We ran r²SCAN on orthorhombic Mn2Al5Ge5 (space group Cmcm, #63) and found that its formation energy is 0.0 eV atom⁻¹.
When cubic NbRhGe (space group F-43m, #216) is calculated with RPA@r²SCAN, the formation energy is -0.6 eV atom⁻¹.
We ran HSE on monoclinic Ba4SbTe2I (space group P2, #3) and found that its formation energy is -1.8 eV atom⁻¹.
When tetragonal Co2Ni4Ga2C (space group P4/mmm, #123) is calculated with r²SCAN, the formation energy is -0.1 eV atom⁻¹.
We ran r²SCAN on orthorhombic BaGa2O3S (space group Imm2, #44) and found that its formation energy is -2.2 eV atom⁻¹.
When Si2STeSe2 (space group Cm) is calculated with r²SCAN+rVV10, the formation energy is -0.4 eV atom⁻¹.
We ran r²SCAN on orthorhombic KTaB2O6 (space group Pmn21, #31) and found that its formation energy is -2.8 eV atom⁻¹.
When orthorhombic BaCaTi2O6 (space group Amm2, #38) is calculated with HSE, the formation energy is -3.2 eV atom⁻¹.
We ran PBEsol+D3(BJ) on C2H8ClNOSi (space group P-1) (remark: doubtful: it includes the strain energy of another functional's geometry) and found that its formation energy is -0.4 eV atom⁻¹.
When ZrHfNb2N4 (space group P3m1) is calculated with GGA-PBEsol, the formation energy is -1.6 eV atom⁻¹.
We ran r²SCAN on tetragonal CaMgSe2 (space group P4/mmm, #123) and found that its formation energy is -1.8 eV atom⁻¹.
When half-Heusler HfCoSb (space group F-43m, #216) is calculated with r²SCAN, corrected for spin-orbit coupling, the formation energy is -0.7 eV atom⁻¹.
We ran r²SCAN on monoclinic Gd(SO4)F (space group P21/c, #14) and found that its formation energy is -2.7 eV atom⁻¹.
When sulvanite Cu3NbTe4 (space group P-43m, #215) is calculated with r²SCAN, the formation energy is -0.4 eV atom⁻¹.
We ran r²SCAN on monoclinic MgHgS2 (space group C2/c, #15) and found that its formation energy is -0.9 eV atom⁻¹.
We ran r²SCAN on tetragonal Fe3Co5 (space group P4/mmm, #123) and found that its formation energy is -0.1 eV atom⁻¹.
We ran r²SCAN on cubic Y6Al2CO (space group Fm-3m, #225) and found that its formation energy is -1.1 eV atom⁻¹.
When Y2S3 (P21/m) is measured, the formation enthalpy is -1180 kJ/mol (298 K). When orthorhombic Y2S3 (space group Pnma, #62) is calculated with r²SCAN+rVV10, the formation energy is -2.4 eV atom⁻¹.
We ran HSE on trigonal AgCu2LaBi2 (space group P-3m1, #164) (remark: doubtful: it includes the strain energy of another functional's geometry) and found that its formation energy is -0.4 eV atom⁻¹.
We ran r²SCAN+rVV10 on AgZn2AlTe4 (space group I-42m) and found that its formation energy is -0.5 eV atom⁻¹.
When monoclinic TiSnS4 (space group P2/m, #10) is calculated with optB88-vdW, the formation energy is -1.1 eV atom⁻¹.
We ran r²SCAN+rVV10 on orthorhombic TlPdPuSe3 (space group Cmcm, #63) and found that its formation energy is -1.0 eV atom⁻¹.
When orthorhombic Co2Cu3Pd3 (space group Pmmn, #59) (m/n superlattice, m = 2, n = 2) is calculated with GGA-PBEsol, the formation energy is 0.1 eV atom⁻¹.
As measured, Mg3(PO4)2 (P21/c) has a formation enthalpy of -3780 kJ/mol (powder, 298 K, tabulated thermochemical value). We ran B3LYP on farringtonite Mg3(PO4)2 (space group P21/c) and found that its formation energy is -2.9 eV atom⁻¹.
We ran r²SCAN+rVV10 on Tl2SnCl6 (space group Fm-3m) and found that its formation energy is -1.3 eV atom⁻¹.
We ran r²SCAN on tetragonal Bi31RhO32Se16 (space group P4mm, #99) and found that its formation energy is -1.0 eV atom⁻¹.
We ran DFT-LDA on NbW2Si6 (space group C222) (remark: doubtful: it includes the strain energy of another functional's geometry) and found that its formation energy is -0.5 eV atom⁻¹.
We ran GGA-PBEsol on tetragonal UFe4C4 (space group I4/m, #87) and found that its formation energy is -0.1 eV atom⁻¹.
We ran r²SCAN+rVV10 on monoclinic Eu2Cl5 (space group C2/c, #15) and found that its formation energy is -2.7 eV atom⁻¹.
When trigonal SnZr2S3Se3 (space group P3m1, #156) is calculated with DFT-LDA, the formation energy is -1.2 eV atom⁻¹.
When monoclinic GeIrF8 (space group C2/c, #15) is calculated with r²SCAN, the formation energy is -2.0 eV atom⁻¹.
We ran rVV10 on wurtz-stannite Li2CdGeS4 and found that its formation energy is -0.9 eV atom⁻¹.